Calculated properties

At the DFT-r2SCAN level, SrTiSiO5 (C2/c) shows a volume of 12.2 Å³/atom.

According to r2SCAN+rVV10, Mg4Rh2ZnSn (P-4m2) has a volume of 16.4 Å³/atom.

According to r2SCAN+U, CuCoO2 (P63/mmc) (no spin) has a volume of 9.8 Å³/atom. In experiments on CuCoO2 (R-3m), the volume is 10.05 Å³/atom (diffraction).

At the r2SCAN0 level, LiBeCl3 (Cc) shows a volume of 21.1 Å³/atom.

According to PET-OMAD-S (machine-learned potential), WC-type NbN ((11-20) biaxial strain, ε = -2%) has a volume of 10.4 Å³/atom. In experiments on unstrained NbN (P-6m2), the volume is 10.44 Å³/atom (diffraction).

At the DFT-r2SCAN level, MgZrPt2 (Fm-3m) shows a volume of 17.3 Å³/atom.

According to r2SCAN+U, MnFeF6 (C2/c) has a volume of 12.6 Å³/atom.

At the DFT-PBE level, PuRh3 (Pm-3m) shows a volume of 16.5 Å³/atom. In the lab, it shows a volume of 16.11 Å³/atom (diffraction).

At the r2SCAN+D3 level, H5P3O5Cl4 (P1) shows a volume of 16.8 Å³/atom.

According to DFT-r2SCAN, LuTi2O5Cl (Cm) has a volume of 13.2 Å³/atom.

At the rVV10 level, wurtzite AlP (P6_3mc) shows a volume of 21.0 Å³/atom.

According to PBE+D3(BJ), wurtzite BeS (P6_3mc) has a volume of 14.0 Å³/atom.

At the DFT-r2SCAN level, Gd3Co11B4 (P6/mmm) shows a volume of 11.9 Å³/atom.

At the optB86b-vdW level, B1 ZnTe shows a volume of 23.5 Å³/atom. Experiment gives ZnTe (F-43m) a volume of 28.08 Å³/atom (diffraction).

According to DFT-PBEsol, K2CuHgI5 (Fmm2) has a volume of 41.4 Å³/atom.

According to DFT-r2SCAN, Mn2NiPt (Pmmm) has a volume of 13.4 Å³/atom.